| formula | space group | system | functional | result | measured |
|---|---|---|---|---|---|
| In0.5Ga1.5O3 | R-3c | random alloy | HSE06 | calculated band gap with spin-orbit coupling 3.82 eV; calculated least direct gap 4.09 eV; calculated gap bowing 1.76 eV | In0.5Ga1.5O3 (alloy): band gap = 4.55 eV (PLD film); In0.5Ga1.5O3 (alloy, monoclinic beta-Ga2O3 type (dominant), C2/m): band gap = 4.55 eV (film) |
| Pd6SbTe2 | I4mm | - | r2SCAN | calculated band gap with spin-orbit coupling 0.00 eV | - |
| Ca₂Pd₃Bi | R-3m, no. 166 | - | r2SCAN | calculated band gap with spin-orbit coupling 0.00 eV | - |
| TaV2C2 | R-3m | - | r2SCAN | calculated band gap with spin-orbit coupling 0.00 eV | - |
| BaPt₂ZnAl | I-4m2, no. 119 | - | r2SCAN | calculated band gap with spin-orbit coupling 0.00 eV | - |
| TaFeNiPt | Pmmm, no. 47 | - | r2SCAN | calculated band gap with spin-orbit coupling 0.00 eV | - |
| titanium tritelluride | P2₁/m, no. 11 | - | HSE06 | calculated band gap with spin-orbit coupling 0.00 eV | - |
| Y₆WTe₂ | P-62m, no. 189 | - | r2SCAN+rVV10 | calculated band gap with spin-orbit coupling 0.00 eV | - |
| NiSnS | Pca2₁, no. 29 | - | HSE06 | calculated band gap with spin-orbit coupling 0.00 eV | - |
| RuPd₂Pt₈ | C2/m, no. 12 | - | r2SCAN | calculated band gap with spin-orbit coupling 0.00 eV | - |
| Ca₂PdBi₂ | C2/m, no. 12 | - | HSE06 | calculated band gap with spin-orbit coupling 0.00 eV | - |
| UCo | I2₁3, no. 199 | - | r2SCAN | calculated band gap with spin-orbit coupling 0.00 eV | - |
| AgTe₂O₆ | P-31m, no. 162 | - | r2SCAN | calculated band gap with spin-orbit coupling 0.00 eV | - |
| MgIn₂Ti(BO₃)₄ | R-3, no. 148 | - | HSE06 | calculated band gap with spin-orbit coupling 3.45 eV; density 4.54 g/cm³; energy above competing phases 59 meV/atom | - |
| CrPdPt2 | P4/mmm | - | r2SCAN | calculated band gap with spin-orbit coupling 0.00 eV | - |
| Pt₅CuAg₂ | I4/mmm, no. 139 | - | r2SCAN | calculated band gap with spin-orbit coupling 0.00 eV | - |
| Sr2Rh3Pt | R-3m | - | r2SCAN | calculated band gap with spin-orbit coupling 0.00 eV | - |
| MgGa₂SiN₄ | Pmn2₁, no. 31 | temperature: 300, carriers: electrons, doping: 19 | r2SCAN's bands with HSE06's correction to the gap (with spin-orbit coupling) | calculated band gap with spin-orbit coupling 4.46 eV | - |
| Hf₃Si | I4/mmm, no. 139 | - | r2SCAN | calculated band gap with spin-orbit coupling 0.00 eV | - |
| Ba₃SrYb₂Re₂O₁₂ | Cm, no. 8 | - | r2SCAN | calculated band gap with spin-orbit coupling 0.00 eV | - |
| Ba₂ScPt₄Sn₃ | P-4m2, no. 115 | - | r2SCAN | calculated band gap with spin-orbit coupling 0.00 eV | - |
| Y₂Ag₂Sn₃ | Cmcm, no. 63 | - | r2SCAN | calculated band gap with spin-orbit coupling 0.00 eV | - |
| antimony(III) selenide | Pnma, no. 62 | - | dielectric-dependent hybrid r2SCAN | calculated band gap with spin-orbit coupling 1.35 eV | band gap = 1.2 eV (orthorhombic) |
| Hf0.481Zr0.519Se2 | P-3m1 | random alloy | HSE06 | calculated band gap with spin-orbit coupling 0.88 eV; least direct gap at the points calculated 1.97 eV; calculated gap bowing 0.08 eV | - |
| Y₄RuAu | C2/c, no. 15 | - | r2SCAN | calculated band gap with spin-orbit coupling 0.00 eV | - |
| Ba₃La₃YTe₈ | R-3m, no. 166 | - | HSE06 | calculated band gap with spin-orbit coupling 0.00 eV | - |
| Ba₂Pt₄GaSn₃ | P-4m2, no. 115 | - | r2SCAN | calculated band gap with spin-orbit coupling 0.00 eV | - |
| MgIn2Sn | P4mm | - | r2SCAN | calculated band gap with spin-orbit coupling 0.00 eV | - |
| AgCo₂Te₄ | Fd-3m, no. 227 | - | r2SCAN | calculated band gap with spin-orbit coupling 0.00 eV | - |
| CuAu₆In₂ | P4₂/mnm, no. 136 | - | r2SCAN | calculated band gap with spin-orbit coupling 0.00 eV | - |
| In2Hf3Se6 | C2/m | - | r2SCAN+rVV10 | calculated band gap with spin-orbit coupling 0.00 eV | - |
| Y₂Rh₂Sn₃ | C2/m, no. 12 | - | r2SCAN | calculated band gap with spin-orbit coupling 0.00 eV | - |